Calculated properties

[HSE] In4NSb3 (Pmm2, no. 25): near-Fermi-level density of states (DOS, window half-width ≈ 0.2 eV) = 0.081 states/eV per atom
[r²SCAN] Sr3Ir4Sn13 (Pm-3n): partial DOS of Sr 4d states at E_F per eV and Sr atom = 0.32, partial DOS of Ir 5d states at E_F per eV and Ir atom = 0.35, partial DOS of Sn 5s states at E_F per eV and Sn atom = 0.080, partial DOS of Sn 5p states at E_F per eV and Sn atom = 0.45
[GGA-PBEsol] CuAuSn (I4/mmm, no. 139), (001) in-plane biaxial strain of +1.5%: min. optical phonon freq. at Γ (imag. as negative) = 26.67 1/cm
[SevenNet-0 (machine-learned potential)] infinite-layer BaCuO2: isotropic shear modulus μ (Hill approximation) = 51.62 GPa, Hill-averaged Young's modulus = 130.8 GPa, C11 = 172.7 GPa, C12 = 85.12 GPa, C13 = 47.40 GPa, C33 = 148.2 GPa
[r2SCAN+U] Na2FeH2F8 (C2/m, no. 12): opposite-spin valence band edge below the VBM = 0.79 eV, width of the fully spin-polarized energy window above the CBM = 1.63 eV
[r²SCAN] Ti6Ta2Mo (P-3, no. 147): incompressibility = 143 GPa
[r2SCAN+rVV10] Rb4Pa3US12 (Im-3m, no. 229): convex hull distance ΔE_hull = 1 meV/atom, cohesive energy = 5.10 eV/atom, density = 4.82 g/cm^3, ΔE_f with SOC = -1.772 eV/atom
[r²SCAN] SrScGa2Al2 (P-3m1, no. 164): absorption cross section per particle volume (C_abs/V) for a small sphere immersed in water, 400 to 700 nm = 17 μm²/μm³, absorption cross section per particle volume (C_abs/V) for a small sphere immersed in water, 700 to 1350 nm = 6.7 μm²/μm³
[HSE] Sr3ZnNb2O9 (P-3m1, no. 164), (01-11) surface, ZnNb2O6-terminated, with Sr3O3 beneath, from the bulk band edges: surface EA = 2.58 eV
[r2SCAN+U] NiAlO(AsO4) (P-1, no. 2): volume per atom = 10.3 A^3/atom
[HSE] Zn2CdSe3 (Cmc2_1, no. 36): min. optical phonon freq. at Γ (imag. as negative) = 46.50 1/cm
[r²SCAN] InGa3O6 (Cm, no. 8): Frohlich parameter (hole) = 5.4, dimensionless Fröhlich coupling strength for conduction electrons = 1.5
[vdW-DF-cx] Hf3TiS3Se5, ultrathin sheet: calculated largest E_g near the Fermi energy = 0.353 eV, calculated energy gap between occupied and unoccupied states = 0.353 eV
[r2SCAN+rVV10] Cs4AgSb2Cl12 (R-3m, no. 166): partial DOS of Ag 4d states at E_F per eV and Ag atom = 0.62, partial DOS of Sb 5s states at E_F per eV and Sb atom = 0.46, partial DOS of Sb 5p states at E_F per eV and Sb atom = 0.018, partial DOS of Cl 3p states at E_F per eV and Cl atom = 0.24
[r2SCAN shifted to the HSE06 gap] SrRuOsO6 (P312, no. 149): n(E ⊥ c) at 589 nm = 4.75, refractive index along the c axis at 589 nm = 2.22
[HSE] MoPt2-type VPt2: near-Fermi-level density of states (DOS, window half-width ≈ 0.2 eV) = 0.483 states/eV per atom, mean magnitude of the group velocity on the Fermi surface = 6.626 10⁵ m/s
[WC] Cd2ZnS2Se (P3m1, no. 156), P = 6 GPa: hole eff. mass (directional harmonic avg.) = 0.259 mₑ
[r²SCAN] In3O2F5 (Pnma, no. 62), at 300 kelvin: cubic anharmonic force as a percentage of the harmonic force at classical thermal displacements = 16, 4ph percentage of the scattering rate of heat-carrying modes = 8, percentage contribution of tunneling to thermal conductivity = 23
[r2SCAN+rVV10 shifted to the HSE06 gap] C9H12O4 (P1, no. 1): refractive index in the long-wavelength limit = 1.63, ε_∞ = 2.65, n(589 nm) = 1.65, zero-frequency electronic birefringence Δn(0) = 0.207, birefringence at 589 nm = 0.235, ν_d = 39
[HSE06 + SOC] Ba2SrF6 (Immm, no. 71), CB electrons: peak relaxation-time-normalized power factor at 900 K with S at least 100 μV K⁻¹ in absolute value = 15 ×10¹⁰ W/(m K² s)
[r2SCAN + SOC] LiBaLaTeO6 (F-43m, no. 216): valence-band spin-orbit splitting Δ_SO = 0.018 eV, valence-band spin splitting = 0.00 meV, conduction band spin-splitting energy = 32 meV
[r²SCAN] CrMnRh2 (P4/mmm): reflectivity for light of wavelength 450 nm = 64 %, reflectivity for light of wavelength 550 nm = 59 %, reflectivity for light of wavelength 633 nm = 58 %, reflectivity for light of wavelength 650 nm = 57 %
[r²SCAN] YCuZn2 (Cmcm, no. 63): mean Bader effective charge Q_B of Y = 1.62 e, mean Bader effective charge Q_B of Cu = -0.77 e, mean Bader effective charge Q_B of Zn = -0.42 e
[r²SCAN] HfNb3Ru4 (Pmmm, no. 47): magnetic moment per atom = 0.17 μ_B/atom
[rVV10] Ag8CuSn3 (P3m1, no. 156) (remark: doubtful): near-Fermi-level density of states (DOS, window half-width ≈ 0.4 eV) = 0.371 states/eV per atom
[r²SCAN] zinc-blende GaAs (F-43m), As on Ga's site next to Ga on As's site: E(+/0) - E_VBM = 0.00 eV, E(0/2-) - E_VBM = 0.90 eV
[r²SCAN] TiCr2Pt9 (P4/mmm, no. 123): incompressibility = 243 GPa
[r²SCAN] KCu(CO3)F (Pmc2_1, no. 26), at 300 kelvin: cubic anharmonic force as a percentage of the harmonic force at classical thermal displacements = 14, 4ph percentage of the scattering rate of heat-carrying modes = 25, percentage contribution of tunneling to thermal conductivity = 21
[r²SCAN] Tl2O3 (Ia-3): partial DOS of Tl 6s states at E_F per eV and Tl atom = 0.00, partial DOS of Tl 6p states at E_F per eV and Tl atom = 0.00, partial DOS of O 2p states at E_F per eV and O atom = 0.073
[r²SCAN] Ba3Mg7Ga4 (C2/m, no. 12): mean Bader effective charge Q_B of Ba = 1.07 e, mean Bader effective charge Q_B of Mg = 1.02 e, mean Bader effective charge Q_B of Ga = -2.58 e
[r²SCAN] K2Ni3Se4 (Fmmm): energy separation between the two highest valence bands = 0.30 eV
[GGA-PBEsol] Fe3S4 (C2/m) (remark: doubtful: it relaxed to a cell whose proportions differ from the given one's by over 8%): near-Fermi-level density of states (DOS, window half-width ≈ 0.4 eV) = 0.776 states/eV per atom, near-E_F spin polarization = 0.08 %, largest local spin magnetic moment μ_spin = 0.377 μB; vs lab value: Fe3S4 (Fd-3m): ordered moment 3 μB (for Fe, 10 K, neutron powder diffraction)